r2SCAN+rVV10 run on Ba₂UTiTe₇ (space group Pnma, no. 62) finished: total magnetic moment per atom = 0.22 μ_B/atom
r2SCAN+rVV10 run on Sn (101)/TaN (11-20) [P-62m] stack finished: minimum interfacial distance = 2.18 Å
PBEsol run on Ti₃Co₂Cu (space group P-3m1, no. 164) (remark: without LO-TO splitting) finished: highest Γ-point phonon frequency = 287 1/cm
r2SCAN+U shifted to the HSE06 gap run on SrNi2F6 (space group P-31m) finished: long-wavelength limit of the optical refractive index n∞ = 1.48, ε∞ = 2.19, refractive index at 589 nm = 1.49, zero-frequency electronic birefringence Δn(0) = 0.008, birefringence value (Δn) at λ = 589 nm = 0.008, Vd = 81
r2SCAN run on Ir₂Ga₂Si (space group P-3m1, no. 164) finished: unscreened free-carrier plasma energy ħω_p = 5.91 eV, lowest unscreened intraband plasma energy over electric-field directions = 4.79 eV, lowest volume plasmon energy Ep = 20.67 eV, solar-weighted absorptance of an optically thick sample = 46 %, visible light transmission (VLT) through a 10 nm film = 41 %, hyperbolic spectral bandwidth Δ(ħω) = 0.00 eV
r2SCAN run on LaIr₃Al₂ (space group P6/mmm, no. 191) finished: bulk elastic modulus = 178 GPa
r2SCAN+rVV10 with HSE06 band edges run on MnPS₃ (001)/CaCO₃ (0001) finished: valence band offset Ev(MnPS₃) − Ev(CaCO₃) = -0.0137 eV, conduction band offset Ec(MnPS₃) − Ec(CaCO₃) = -4.16 eV
LDA run on PbCd₃Se₂Te₂(010) slab (space group Amm2, no. 38), 15.1 Å film finished: VBM depth below vacuum = 5.31 eV
r2SCAN+rVV10 run on Ag₅In₂Cl₁₂ (space group C2/m, no. 12) (remark: without LO-TO splitting) finished: highest Γ-point phonon frequency = 287 1/cm
r2SCAN+rVV10 shifted to the HSE06 gap run on CsRbNaSb (space group P-3m1, no. 164) finished: calculated blueshift of the absorption onset from the bandgap = 0.26 eV, direct optical absorption onset E_onset at 10 μm⁻¹ = 1.90 eV, direct absorption coefficient at 589 nm = 23 per μm, limiting efficiency of a 0.5-micrometre-thick solar cell based on the direct absorption spectrum = 23.9 %
r2SCAN with HSE06 band edges run on C (space group Fd-3m), Li on C's site finished: triple acceptor level (-2/-3) above Ev = 4.47 eV, triple acceptor level (-2/-3) below Ec = 0.83 eV
r2SCAN run on WSi/a-ZrO₂ gate stack (remark: a learned potential made the glass; this method failed a lab check: effective work function on HfO₂) finished: effective work function = 4.09 eV
r2SCAN+rVV10 run on Y₄SiTe₃ (space group Cmmm, no. 65) finished: shortest Y–Si bond length = 2.83 Å, shortest Y–Te bond length = 3.05 Å
r2SCAN+U run on Y3CrO6 (space group R-3), at 300 K finished: Λ_median of heat-carrying phonons = 130 nm, median heat-carrier speed = 3.5 km/s, median relaxation time τ of the heat carriers = 30 ps
r2SCAN run on Sr₃In₈Ga₃ (space group Immm, no. 71) finished: ρ × λ (worst axis) = 23.3 ×10⁻¹⁶ Ω m²
r2SCAN+U run on Cu₅Pt₄O₉ (space group I-42m, no. 121) finished: mean atomic volume = 11.8 Å³ per atom
r2SCAN run on YFeAl₄ (space group P2₁/m, no. 11) finished: average Y Bader charge = 1.52 e, average Fe Bader charge = -3.27 e, average Al Bader charge = 0.44 e
HSE06, on the structure from r2SCAN+U run on Li2CoSiO4 (space group Pna21) finished: ε∞ = 2.87
r2SCAN+U+rVV10 run on Rb₂MnCl₆ (space group Fm-3m, no. 225) finished: mean atomic volume = 25.8 Å³ per atom [lab value: volume 26.45 Å³/atom (diffraction)]
r2SCAN run on CuSc₂InS₄ (space group Cmcm, no. 63) finished: bulk elastic modulus = 62 GPa
r2SCAN+rVV10 run on K3Pm3ThSe8 (space group R-3m) finished: shortest Th–Se bond length = 2.92 Å, shortest Pm–Se bond length = 2.95 Å, shortest K–Se bond length = 3.30 Å
r2SCAN run on Nb₅O₉ (space group P-1, no. 2) finished: elastic constant C44 = 73.1 GPa, elastic constant C55 = 91.3 GPa, elastic constant C66 = 103 GPa, elastic constant C14 = 15.8 GPa, elastic constant C15 = 7.5 GPa, elastic constant C16 = -6.5 GPa
r2SCAN run on PuFe₂GeC (space group Cmcm, no. 63) finished: average Pu Bader charge = 1.60 e, average Fe Bader charge = 0.28 e, average Ge Bader charge = -0.71 e, average C Bader charge = -1.45 e
r2SCAN run on Ta₂VRh (space group P4/mmm, no. 123) finished: ε1 at 633 nm = -3.6, imaginary relative permittivity (2nk) at 633 nm = 30
PBEsol run on CaAg₂La (space group Fm-3m, no. 225) finished: C44 = 25.68 GPa, ν_VRH = 0.323, longitudinal sound speed in the polycrystalline material = 3.542 km/s, shear sound speed (polycrystalline) = 1.810 km/s, Debye temperature from elastic constants = 205.7 K
PBEsol run on HfTaW₂Ge₂ (space group P4mm, no. 99), on the lattice of HfTaV2Ge2 finished: near-Fermi-level density of states (DOS, window half-width ≈ 0.2 eV) = 0.493 states/eV per atom, C11 = 320.7 GPa, C12 = 401.1 GPa, C13 = 152.8 GPa, C33 = 478.0 GPa, C44 = 88.03 GPa
LDA run on Cs₃AgBr₄ (space group Pm-3m, no. 221) finished: optical birefringence (extraordinary minus ordinary) = 0.000
r2SCAN run on Ag3Au3Ga2 (space group Cmcm) finished: density of states at the Fermi level with spin-orbit coupling = 0.27 per eV per atom
r2SCAN run on Ni₄PtCu (space group Cmmm, no. 65) finished: total magnetic moment per atom = 0.53 μ_B/atom
r2SCAN+U run on orthorhombic LuFeO₃ finished: average phonon frequency of the Lu atoms = 126 1/cm, average phonon frequency of the Fe atoms = 261 1/cm, average phonon frequency of the O atoms = 424 1/cm
HSE06 + spin-orbit coupling run on Y₂AgP₂O (space group C2/m, no. 12), conduction-band electrons finished: thermoelectric power (TEP) at 300 K with doping of 1e+18 per cubic centimetre = -452 μV K⁻¹, thermoelectric power (TEP) at 300 K with doping of 1e+19 per cubic centimetre = -262 μV K⁻¹, thermoelectric power (TEP) at 300 K with doping of 1e+20 per cubic centimetre = -98 μV K⁻¹, thermoelectric power (TEP) at 300 K with doping of 1e+21 per cubic centimetre = -17 μV K⁻¹
HSE06 run on YC (space group P63/mmc) finished: near-Fermi-level density of states (DOS, window half-width ≈ 0.2 eV) = 0.743 states/eV per atom, average vF = 3.434 10⁵ m/s, energy relative to the Cmcm phase = 403.4 meV per atom